Formula & Space group & Case & Functional & Remark & Result & measured \\
\hline
Cs2TlSrBr5 & Cmc21 & - & r2SCAN+rVV10 & - & cell volume per atom 40.3 Å3/atom & - \\
sanmartinite (ZnWO$_{4}$) & - & - & HSE06 & - & calculated direct band gap 4.44 eV & - \\
BaHgTeSe & Cmc21 & - & vdW-DF-cx & - & mass density 6.96 g/cm3; energy above the convex hull of competing phases -4 meV atom⁻¹ & - \\
Cu$_{3}$O$_{4}$ & Imma, no. 74 & - & r²SCAN & - & calculated band gap E$_{g}$ 0.00 eV & - \\
AlB2-type TaB$_{2}$ & P6/mmm, no. 191 & - & PBEsol & - & bulk modulus B 319 GPa & bulk modulus 336.3 GPa (AlB2-type hexagonal, powder, equation of state from high-pressure X-ray diffraction) \\
CuAu-ordered Ga2AsP & P-4m2 & - & PBEsol & - & elastic Debye temperature θ$_{D}$ 377.5 K & - \\
CaNi$_{2}$GaO$_{6}$ & C2/m, no. 12 & - & r2SCAN+rVV10 & the magnetic order is undecided & largest local moment 0.48 μ_B; saturation magnetic polarisation J$_{s}$ 0.10 T; min(E$_{non}$-FM) − E$_{FM}$ 1 meV per magnetic atom & - \\
LuCo$_{3}$Ge$_{2}$ & P6/mmm, no. 191 & - & r²SCAN & - & mass density 9.86 g/cm3; energy above the convex hull of competing phases 82 meV atom⁻¹; cohesive energy 4.71 eV atom⁻¹; N(E$_{F}$) 0.39 per eV per atom & - \\
KNa$_{2}$(BF$_{4}$)$_{3}$ & C222, no. 21 & - & r2SCAN, of the electrons alone, at long wavelengths & - & double refraction 0.020; n 1.276 & - \\
MgTiO$_{3}$ & P$\bar{3}$1c, no. 163 & spin-unpolarized & r2SCAN+U & - & mass density 3.83 g/cm3 & MgTiO3 (hexagonal, R-3): density 3.85 g/cm³ (298 K) \\
Ba$_{2}$SrV$_{2}$O$_{8}$ & R3m, no. 160 & - & r²SCAN & - & formation energy from the elements -3.13 eV atom⁻¹ & - \\
Sb$_{2}$O$_{2}$(CO$_{3}$) & Pc, no. 7 & - & r²SCAN & - & formation energy from the elements -1.38 eV atom⁻¹ & - \\
TlTiCl3 & P-1 & - & r2SCAN+U & - & net spin moment 0.00 μB per atom & - \\
GdScReH6 & F-43m & element: H & PET-OMat, harmonic, on a structure that the potential relaxed and DFT didn't & - & √⟨u²⟩ per Cartesian direction for H at T = 298 K (machine-learned force field) 0.220 angstrom & - \\
BeVF$_{4}$ & Cmcm, no. 63 & - & r2SCAN+U & - & largest local moment 2.26 μ_B; saturation magnetic polarisation J$_{s}$ 0.00 T; min(E$_{non}$-FM) − E$_{FM}$ -9.6 meV per magnetic atom & - \\
In & Fm-3m & - & PBE & - & cell volume per atom 27.3 Å3/atom & In (I4/mmm): volume 26.02 Å³/atom (diffraction) \\
Li$_{3}$NbO$_{4}$ & I$\bar{4}$2m, no. 121 & - & r²SCAN & - & net spin moment 0.00 μB per atom & - \\
LiTlCl4 & C2/m & - & r2SCAN+rVV10 & - & mass density 4.11 g/cm3; energy above the convex hull of competing phases 1 meV atom⁻¹; cohesive energy 2.87 eV atom⁻¹ & - \\
Ga2TeSe & P-3m1 & sheet, 2 layers & PBE+D3(BJ) & - & cleaving energy 0.31 J m⁻² & - \\
(10$\bar{1}$0) ε-TaN surface & P$\bar{6}$2m, no. 189 & 7.5-Å-thick slab & PBEsol & - & average nearest-neighbour interatomic distance 2.076 angstrom; film thickness measured between the outermost atomic centers 5.594 angstrom; minimum atomic pair distance r$_{min}$ 2.044 angstrom & - \\
Gd$_{2}$YbTlN & P4/mmm, no. 123 & - & r²SCAN & - & shear modulus 61.5 GPa; E 148 GPa & - \\
ZrAsTe & Pnma, no. 62 & - & r²SCAN & - & mass density 7.23 g/cm3; cohesive energy 4.44 eV atom⁻¹; N(E$_{F}$) 0.491 per eV per atom & - \\
Li$_{2}$HfF$_{6}$ & P$\bar{3}$1m, no. 162 & - & r2SCAN0 & - & calculated direct band gap 11.38 eV; mass density 5.29 g/cm3; energy above the convex hull of competing phases -9 meV atom⁻¹ & - \\
KZnSb & P4/nmm & - & PBE & - & mass density 4.20 g/cm3; energy above the convex hull of competing phases 43 meV atom⁻¹; cohesive energy 1.92 eV atom⁻¹; N(E$_{F}$) 0.18 per eV per atom & - \\
GeSc$_{2}$Se$_{2}$Te$_{2}$ & - & 2D form, parallel-stacked bilayer, Se on top of Ge & HSE06 & doubtful: the step to a band edge, which was taken from another method's bands, may not hold here & calculated band gap E$_{g}$ 0.00 eV & - \\
Cd4HgS5 & I-4m2 & - & PBE & doubtful & average ε$_{∞}$ 7.428; zero-frequency electronic refractive index (directional average) 2.725 & - \\
Cs2CO3 & P63/mmc & - & r²SCAN & - & formation energy from the elements -1.87 eV atom⁻¹ & Cs2CO3 (P21/c): formation enthalpy -1139.7 kJ/mol (298 K) \\
BiPO$_{4}$ & P2$_{1}$/m, no. 11 & - & r2SCAN+rVV10 & - & net spin moment 0.00 μB per atom & - \\
IrAg & P$\bar{6}$m2, no. 187 & in the unit cell of IrCu & PBEsol & - & c-axis electron-phonon resistivity at 300 K 13.65 μΩ-cm; electron mean free path at 300 K 5.553 nm & - \\
alpha-Ga$_{2}$O$_{3}$ & - & at a pressure of 6 GPa & PBEsol & without LO-TO splitting & ω$_{max}$(Γ) 697 cm^-1 & Ga2O3 (corundum, R-3c): highest zone-centre phonon 686.7 cm⁻¹ (film, Raman scattering) \\
face-centered cubic Au & - & - & PBE & - & density of states N(E) averaged over approximately E$_{F}$ ± 0.2 eV 0.285 states/eV per atom; mean Fermi velocity ⟨v$_{F}$⟩ 13.66 10⁵ m/s; polarization-averaged intraband plasma energy 8.821 eV; orientationally averaged ρλ figure of merit 8.781 10⁻¹⁶ Ω m² & plasma energy 8.6 eV (Drude model) \\
Mg$_{6}$WSeO$_{12}$ & R$\bar{3}$, no. 148 & - & HSE06@PBE & - & calculated band gap E$_{g}$ 4.56 eV & - \\